formula  symmetry  system  functional  result  experimental value
MgMn₂H  I4̄m2  -  r2SCAN meta-GGA  maximum magnetic moment on an individual atom 3.16 μB; magnetisation μ_0M 1.63 T; absolute spin polarisation at the Fermi level 26 %; energy of the lowest non-ferromagnetic order relative to the ferromagnetic state 12 meV per magnetic atom  -
CsBTeS  C2/m  -  r²SCAN+rVV10  crystal density 3.62 g/cm³; decomposition energy (negative if stable) 162 meV per atom; atomization energy per atom 3.88 eV atom⁻¹  -
InAl₂P₃  I4̄m2  -  PET-MAD-S 1.6 (machine-learned potential)  Tr(κ_L)/3 at 300 K 32.21 W m-1 K-1; κ_lat ⊥ c at 300 K 37.96 W m-1 K-1; average lattice thermal conductivity of the isotopically pure crystal at 300 K 32.27 W m-1 K-1  -
hcp gold  -  (101̄0) surface plane, slab thickness = 5.0 Å  r2SCAN meta-GGA  work function Φ 5.59 eV  Au (Fm-3m): work function 5.1 eV (photoelectric)
ScNiSi₂  Cmcm  -  DFT (PBE)  volume per atom 15.0 A^3/atom  -
CO2  Pa-3  -  r2SCAN meta-GGA  crystal density 1.68 g/cm³; decomposition energy (negative if stable) -216 meV per atom; atomization energy per atom 5.80 eV atom⁻¹  density 1.563 g/cm³ (dry ice)
RbAgNi₂F₆  R32  -  r²SCAN+U fit to orders  magnon bandwidth W from a fit to the energies of magnetic configurations 59 meV; Weiss constant from a fit to ordered spin states -244 K; magnon speed from a fit to the energies of magnetic configurations 20.7 km/s; mean-field Néel temperature T_N from energy mapping 229 K  -
cristobalite-type boron arsenate  -  under an applied pressure of 10 GPa  DFT (PBEsol)  volume per atom 9.9 A^3/atom  BAsO4 (I-4) at ambient pressure: volume 11.26 Å³/atom (diffraction)
KH₃F₄  R3̄c  -  r2SCAN meta-GGA  crystal density 2.14 g/cm³; decomposition energy (negative if stable) -2 meV per atom; atomization energy per atom 3.50 eV atom⁻¹  -
magnesium gallium sulfide  R3̄m  -  r²SCAN+rVV10  formation energy per atom -1.08 eV atom⁻¹  -
NaInO2  R-3m  -2.25% uniaxial strain along [0001]  SevenNet-0 (machine-learned potential)  strain energy per atom 2.665 meV per atom; uniaxial stress (+ tensile, − compressive) -2.918 GPa  -
aluminium arsenide  -  under an applied pressure of 4 GPa  PBE+rVV10L  volume per atom 22.2 A^3/atom  AlAs (F-43m) at ambient pressure: volume 22.67 Å³/atom (diffraction)
LiLaBi₂  P4/nmm  -  phonons alone in r²SCAN, at 300 K  r2SCAN electron mean free path at 300 K 8.6 nm  -
β-beryllium monoxide  -  -  DFT (PBEsol)  incompressibility 204 GPa  BeO (P63mc): bulk modulus 220 GPa
Ta₂WRu  P4/mmm  -  r2SCAN meta-GGA  single-crystal elastic constant C33 459.2 GPa; single-crystal elastic constant C44 93.81 GPa; direction-averaged ω_p 4.129 eV; ab-plane unscreened plasma frequency 4.185 eV; c-axis Drude plasma frequency 4.016 eV; direction-averaged resistivity scaling figure of merit (ρ_0λ) 18.37 10⁻¹⁶ Ω m²  -
NaOsO₃  R3̄c  -  r2SCAN meta-GGA  maximum magnetic moment on an individual atom 1.02 μB; magnetisation μ_0M 0.00 T; energy of the lowest non-ferromagnetic order relative to the ferromagnetic state -213 meV per magnetic atom  NaOsO3 (Pnma): ordered moment 1 μB (for Os, by neutrons and x-rays)
Ga4PAs3  Pmm2  -  DFT (PBEsol)  calculated energy band gap 0.40 eV  Ga4PAs3 (alloy, F-43m): band gap 1.72 eV (film, photoluminescence)
rubidium hexachloroplumbate(IV)  Fm3̄m  start: r²SCAN  G0W0 from r²SCAN  minimum direct band gap E_g (G0W0 on r2SCAN) 3.44 eV; minimum direct gap minus fundamental gap from G0W0 on top of r2SCAN 0.00 eV  -
InVF₃  R3̄  start: HSE06  G0W0 from HSE06  bandgap from single-shot GW on top of HSE06 3.04 eV; smallest direct QP gap between same-spin bands from one-shot GW on HSE06 3.12 eV; energy separation between spin-up and spin-down conduction band minima from one-shot GW on HSE06 0.00 eV; valence band edge spin splitting (HSE06+G0W0) 0.00 eV  -
LiCa₄Sb₂N  I4̄m2  -  HSE06 hybrid DFT  calculated E_g^dir 1.32 eV; calculated E_g^SOC 1.00 eV  -
La2CuGaSi  Imm2  -  r2SCAN meta-GGA  volume per atom 22.6 A^3/atom  -
beta-iron monoboride  Pnma  -  r2SCAN meta-GGA  volume per atom 8.2 A^3/atom  volume 8.23 Å³/atom (300 K, diffraction)
Sc₂ZrN₃  P3̄m1  -  r2SCAN meta-GGA  total magnetic moment per atom 0.00 μ_B/atom  -
carbon  Fd3̄m  under an applied pressure of 8 GPa  PET-OMat-S (machine-learned potential)  volume per atom 5.6 A^3/atom  C (Fd-3m) at ambient pressure: volume 5.67 Å³/atom (diffraction)